We ran r²SCAN on monoclinic ScAu8Al2 (space group C2/m) and found that its formation energy is -0.39 eV/atom.
When the (10-13) surface of trigonal PtP2O6F2 (space group P-3) (terminated by F over half a plane of O, P (out of PtP2), half a plane of O, F, O, half a plane of O, PtP (out of PtP2), half a plane of O, F, O, O and 2 O, from the bulk band edges) is calculated with HSE06, the surface ionization potential is 8.87 eV.
When free carriers (electrons) in defect chalcopyrite ZnGa2Te4 is calculated with HSE06+SOC, the thermoelectric power at 600 K and a carrier density of 1e+18 cm⁻³ is -561 μV K⁻¹, the thermoelectric power at 600 K and a carrier density of 1e+19 cm⁻³ is -367 μV K⁻¹, the thermoelectric power at 600 K and a carrier density of 1e+20 cm⁻³ is -196 μV K⁻¹ and the thermoelectric power at 600 K and a carrier density of 1e+21 cm⁻³ is -79 μV K⁻¹.
When monoclinic Hg2OI (space group C2/c) is calculated with r²SCAN+rVV10, the 5d orbital population per Hg atom (occupied states) is 9.9, the Hg 5d-band center vs. VBM (occupied states) is -5.95 eV, the 2p orbital population per O atom (occupied states) is 5.1, the O 2p-band center vs. VBM (occupied states) is -3.41 eV, the 5p orbital population per I atom (occupied states) is 5.6 and the I 5p-band center vs. VBM (occupied states) is -1.50 eV.
When Cu2ZnSnSe3Te (space group Cm) (-2.4% biaxial strain in the (001) plane) is calculated with PBEsol, the frequency of the lowest Γ-point optical mode (negative values denote imaginary frequencies) is 52.45 cm⁻¹.
When the (11-20) surface of trigonal CaAg2S2 (space group P-3m1) (10.3 Å thin film) is calculated with HSE06, the surface energy is 0.61 J/m2.
When the (110) surface of cubic CuInCr4S8 (space group F-43m) (terminated by S over CrS and CuInCr2S4, from the bulk band edges) is calculated with HSE06, the surface ionization potential is 6.30 eV.
We ran r²SCAN+rVV10 on rhombohedral UHSeS (space group R3m) and found that its average atomic basin volume of uranium from Bader analysis is 17.3 Å3, its average atomic basin volume of hydrogen from Bader analysis is 5.3 Å3, its average atomic basin volume of selenium from Bader analysis is 29.4 Å3 and its average atomic basin volume of sulfur from Bader analysis is 26.6 Å3.
We ran r²SCAN+rVV10 on monoclinic Co2Sb2Se5 (space group P21/m) and found that its V/N is 22.2 A^3/atom.
We ran r²SCAN+U on triclinic TiW3(PO4)6 (space group P1) and found that its largest sphere-integrated spin magnetisation is 0.93 Bohr magnetons.
We ran r²SCAN on tetragonal Y2Pt9Sb (space group P4/mmm) and found that its average atomic basin volume of yttrium from Bader analysis is 12.1 Å3, its average atomic basin volume of platinum from Bader analysis is 18.3 Å3 and its average atomic basin volume of antimony from Bader analysis is 15.0 Å3.
When cubic ScPd2Ga (space group Fm-3m) is calculated with r²SCAN, the unscreened plasma energy of the conduction electrons is 5.94 eV, the position of the lowest plasmon resonance is 12.97 eV, the Q_LSP (−ε′/ε″) at 633 nm is 0.81, the α_s (opaque sample) is 40 %, the T_vis of a 10 nm film is 55 % and the average interband ε₂ between 800 and 2500 nm is 22.
We ran r²SCAN on orthorhombic PdCuZn2 (space group Pmmn) and found that its unscreened plasma energy of the conduction electrons is 8.08 eV, its lowest bare plasma energy over all polarisations is 6.87 eV, its position of the lowest plasmon resonance is 12.05 eV, its Q_LSP (−ε′/ε″) at 633 nm is 1.8, its α_s (opaque sample) is 22 % and its T_vis of a 10 nm film is 45 %.
We ran r²SCAN+rVV10 on triclinic BiInWSe5 (space group P1) and found that its crystal density is 7.39 g/cm3, its decomposition energy (negative if stable) is 43 meV per atom and its cohesive energy per atom is 3.92 eV/atom.
When tetragonal Hf5TiRu4 (space group P4/mmm) is calculated with r²SCAN, the Hf 5d partial density of states at the Fermi level per eV per Hf atom is 0.41, the Ti 3d partial density of states at the Fermi level per eV per Ti atom is 1.15 and the Ru 4d partial density of states at the Fermi level per eV per Ru atom is 0.17.
When MgCr2O4 (space group Fd-3m) (at 600 K) is calculated with r²SCAN+U, the phonon frequency at 50% of cumulative κ_lat (grain size 100 nm) is 128 cm⁻¹ and the phonon frequency at 90% of cumulative κ_lat (grain size 100 nm) is 312 cm⁻¹.
When Zr8Co3Cu (space group C222) is calculated with r²SCAN, the magnetic polarization J is 0.060 T and the spin polarization at E_F is -9 %.
We ran PBE0 on antiperovskite MgNi3C and found that its formation energy is -0.10 eV/atom.
When monoclinic Ca8NiCu2 (space group C2/m) is calculated with r²SCAN+rVV10, the plasma energy is 2.55 eV, the rms electron group velocity at E_F is 3.29 ×10⁵ m/s, the product of resistivity and mean free path is 27.2 ×10⁻¹⁶ Ω m², the minimum plasma energy ħω_p is 2.16 eV, the largest principal plasma frequency is 2.95 eV and the ρ × λ (best axis) is 21.1 ×10⁻¹⁶ Ω m².
We ran PBEsol on orthorhombic Cr3B4 (space group Immm) (-1.6% uniaxial strain parallel to [001]) and found that its N(E) within ~0.2 eV of E_F is 0.659 states/eV per atom, its elastic strain energy is 3.721 meV per atom and its axial stress under uniaxial loading (tensile positive) is -9.451 GPa.
We ran SevenNet-l3i5 (machine-learned potential) on trigonal Ni2AgCuIn2 (space group P3m1) and found that its frequency of the lowest Γ-point optical mode (negative values denote imaginary frequencies) is 70.22 cm⁻¹.
When monoclinic C12H14N2 (space group P21) is calculated with r²SCAN+rVV10 shifted to the HSE06 gap, the index of refraction for b-polarized light (589 nm) is 1.73, the index of refraction at 589 nm almost perpendicular to the ab-plane is 1.75 and the 589 nm refractive index along an indicatrix axis inclined at 4° to a is 1.81.
We ran r²SCAN+SOC on p-type conduction in orthorhombic BaGa2B2O7 (space group Cmcm) and found that its maximum S²σ/τ at 300 K is 13 ×10¹⁰ W/(m K² s), its maximum S²σ/τ at 600 K is 16 ×10¹⁰ W/(m K² s) and its maximum S²σ/τ at 900 K is 17 ×10¹⁰ W/(m K² s).
We ran HSE06 on an Al-on-Ga substitution paired with an Al-on-Ga substitution (Al_Ga–Al_Ga) in wurtzite GaN and found that its binding energy E_b (isolated defects minus complex) for E_F at the VBM is -0.01 eV, its binding energy E_b (isolated defects minus complex) for E_F at midgap is -0.01 eV, its binding energy E_b (isolated defects minus complex) for E_F at the CBM is -0.01 eV and its binding energy E_b (isolated defects minus complex) for neutral defects is -0.01 eV.
We ran r²SCAN on the (121) surface of tetragonal MnAl4 (space group I4/m) and found that its surface energy is 0.96 J/m2.
We ran r²SCAN with HSE06 band edges on an O vacancy defect (Vac_O) in orthorhombic P4ON6 (space group Pnnm) (at the chemical potentials of the host's decomposition phases) (remark: further charges may be stable) and found that its formation energy ΔE_f with the Fermi level at the center of the bandgap is 1.47 eV.
When orthorhombic SrSnSb (space group Cmcm) is calculated with r²SCAN+rVV10, the Sr 4d partial density of states at the Fermi level per eV per Sr atom is 0.69, the Sn 5s partial density of states at the Fermi level per eV per Sn atom is 0.098, the Sn 5p partial density of states at the Fermi level per eV per Sn atom is 0.59, the Sb 5s partial density of states at the Fermi level per eV per Sb atom is 0.040 and the Sb 5p partial density of states at the Fermi level per eV per Sb atom is 0.24.
We ran r²SCAN on orthorhombic Ca5Mg2Ni2 (space group Cmce) and found that its V/N is 28.2 A^3/atom.
We ran r²SCAN on tetragonal VCrPt6 (space group P4/mmm) and found that its abs(m_spin) on V (SOC) is 1.41 Bohr magnetons, its abs(m_spin) on Cr (SOC) is 3.26 Bohr magnetons, its abs(m_spin) on Pt (SOC) is 0.12 Bohr magnetons and its total spin moment M_spin with spin–orbit coupling (SOC) is 4.16 μB per formula unit.
When orthorhombic LiCm2HO3 (space group Immm) is calculated with r²SCAN, the 1s orbital population per H atom (occupied states) is 1.2 and the H 1s-band center vs. VBM (occupied states) is -2.69 eV.
We ran an estimate of Ce³⁺'s light (r²SCAN+U ΔSCF and a learned potential's force constants) on cubic YAlO3 (space group Ia-3) and found that its estimated Stokes shift of the Ce³⁺ emission is 0.28 eV.
When SrLa3Ni (space group Pm-3m) is calculated with r²SCAN, the R(450 nm) is 56 %, the R(550 nm) is 52 %, the R(633 nm) is 57 % and the R(650 nm) is 57 %.